Calculated properties

[DFT-r2SCAN] Sr6CdHf(BO3)6 (R-3): basal-plane hole effective mass = 6.7 m_e, hole effective mass along the c axis = 5.8 m_e
[DFT-r2SCAN] ThRhGa (10-10) (P-62m), outermost layer Th, subsurface Rh: direction-averaged surface stress (tensile positive) = 1.5 N/m
[r2SCAN+rVV10 shifted to the HSE06 gap] CsSm2CuS4 (Cmcm) (remark: 4f levels left out): computed onset–gap separation (E_onset − E_gap) = 1.32 eV, photon energy hν at the 10 per micron onset of direct absorption = 3.44 eV, 589 nm absorption coefficient due to k-conserving transitions = 0.63 per μm, maximum theoretical PV efficiency for a 0.5-micrometer-thick absorber (direct absorption only) = 11.2 %
[WC] Li4ZrS4 (I-42m): Debye temperature from elastic constants = 283.3 K
[PBEsol+U] Mg2TiO4 (C2/m): computed lowest direct band-gap energy E_dir = 3.164 eV
[DFT-r2SCAN] Y6Cu5Zn (Cmmm): density of states at the Fermi energy = 0.52 per eV per atom
[rev-vdW-DF2] SrSn2Se4 (Fdd2) (remark: it relaxed far from the starting structure): volume = 29.9 Å³ per atom; vs expt.: volume 28.99 Å³/atom (293 K, diffraction)
[HSE06 with spin–orbit coupling] SnO (Pbcm), hole-type charge carriers: absolute Seebeck coefficient S(T = 300 K) at doping level N = 1e+18 cm⁻³ = 681 uV/K, absolute Seebeck coefficient S(T = 300 K) at doping level N = 1e+19 cm⁻³ = 483 uV/K, absolute Seebeck coefficient S(T = 300 K) at doping level N = 1e+20 cm⁻³ = 286 uV/K, absolute Seebeck coefficient S(T = 300 K) at doping level N = 1e+21 cm⁻³ = 107 uV/K
[DFT-r2SCAN] LiLaPaN3 (Cmcm): energy above the convex hull = 38 meV atom⁻¹, cohesive energy of the solid = 5.92 eV atom⁻¹, density = 8.06 g/cm3, formation enthalpy with spin-orbit coupling = -1.560 eV atom⁻¹
[DFT-HSE06] Ba3ScMo2O9 (Cm): computed minimum vertical gap between the valence and conduction bands = 1.54 eV
[r2SCAN+U] Cu3Mn2O8 (P-1): B/G ratio = 2.12, speed of longitudinal sound waves = 5.13 km s⁻¹, transverse sound velocity = 2.76 km s⁻¹, average elastic wave velocity vm = 3.08 km s⁻¹, Debye temperature TD = 406 K, κph,min = 1.2 W m-1 K-1
[DFT-HSE06] RhPdGa (I4mm): computed band gap Eg = 0.00 eV
[DFT-r2SCAN] SrYCuSe3 (Pnma): Cu–Se nearest-neighbor distance = 2.44 Å, Y–Se nearest-neighbor distance = 2.85 Å, Sr–Se nearest-neighbor distance = 3.13 Å
[DFT-PBEsol] TaMoPt2 (Pmmm): bulk modulus B = 287 GPa
[DFT-r2SCAN] Ga2AlAs3 (P3m1): volume = 22.8 Å³ per atom
[DFT-r2SCAN] InAlTe3 (Cc): largest principal value of the r2SCAN BTE lattice thermal conductivity tensor at 300 K = 3.08 W m-1 K-1
[DFT-r2SCAN] Au4SnSb (C2/m): average volume of gold atoms by Bader partitioning = 21.9 Å3, average volume of tin atoms by Bader partitioning = 19.0 Å3, average volume of antimony atoms by Bader partitioning = 20.2 Å3
[DFT-r2SCAN] Ag2Zn4Al5 (Pbam): formation energy from the elements = 0.07 eV atom⁻¹
[vdW-DF2] In7Ag (P-6m2) (remark: doubtful: it includes the strain energy of another functional's geometry): formation energy from the elements = 0.16 eV atom⁻¹
[DFT-r2SCAN] Np2PuS6 (Immm): computed minimum vertical gap between the valence and conduction bands = 0.43 eV
[DFT-r2SCAN] ordered IrGa0.8Al0.2 (P4/mmm): Drude plasma frequency = 4.56 eV, rms band velocity at the Fermi level = 5.36 ×10⁵ m/s, bulk resistivity × electron mean free path = 17.5 ×10⁻¹⁶ Ω m², smallest intraband plasma frequency = 4.47 eV, maximum plasma frequency = 4.74 eV, best-axis ρλ = 14.3 ×10⁻¹⁶ Ω m²
[DFT-HSE06] K3ErSi3O8(OH)2 (Pnma), interstitial silicon (Si_i) (remark: further charges may be stable; 4f levels left out): (+/2+) level relative to the valence band maximum = 3.66 eV, (+/2+) level's depth below the conduction band minimum = 2.88 eV, (0/+) level relative to the valence band maximum = 5.11 eV, (0/+) level's depth below the conduction band minimum = 1.43 eV
[r2SCAN with spin–orbit coupling] V3Cr2Fe (P4/mmm): spin magnetisation = 0.17 T
[r2SCAN+rVV10] orthorhombic KAs(001) grown on tetragonal tin dioxide (110): interface separation energy = 0.950 J/m², shortest interfacial contact distance = 2.65 Å, dipole-induced potential shift at the interface = -3.51 eV
[r2SCAN+rVV10 with dielectric-dependent hybrid r2SCAN band edges] tetragonal zinc silicon arsenide (101)/tetragonal silver gallium sulfide (101) interface (remark: this method missed its lab check): hole barrier from ZnSiAs2 into AgGaS2 = 0.82 eV
[DFT-r2SCAN] YMg2Zn9 (R-3m): elastic tensor component C11 = 143 GPa, elastic tensor component C12 = 60.9 GPa, elastic tensor component C13 = 42.1 GPa, elastic tensor component C33 = 169 GPa, elastic tensor component C44 = 47.6 GPa, elastic tensor component C14 = 14.3 GPa
[DD-r2SCANH with spin-orbit coupling] Ti3Sn7O20 (Cmmm): computed band gap Eg = 4.41 eV
[DFT-r2SCAN] Pt3Ga2GeSi3 (101) (Imm2): surface energy γ = 0.95 J/m²
[DFT-r2SCAN] Na5SiAs3 (P21/c): average volume of sodium atoms by Bader partitioning = 10.6 Å3, average volume of silicon atoms by Bader partitioning = 15.0 Å3, average volume of arsenic atoms by Bader partitioning = 45.4 Å3
[DFT-PBEsol] IrCoRhAl4 (Amm2), +1% biaxial strain in the (001) plane: volume = 14.2 Å³ per atom
[r2SCAN with spin–orbit coupling] Rb2KLuI6 (Fm-3m): r2SCAN Eg w/ SOC = 3.71 eV
[DFT-r2SCAN] BaCaPdAg (R3m): electric field gradient (EFG) Vzz at barium nuclei = -4.56 ×10²¹ V/m², asymmetry parameter η of the Ba EFG tensor = 0.00, Ba quadrupolar coupling magnitude = 26.0 MHz, highest pure quadrupole resonance frequency of barium = 13.0 MHz, electric field gradient (EFG) Vzz at calcium nuclei = 4.72 ×10²¹ V/m², asymmetry parameter η of the Ca EFG tensor = 0.00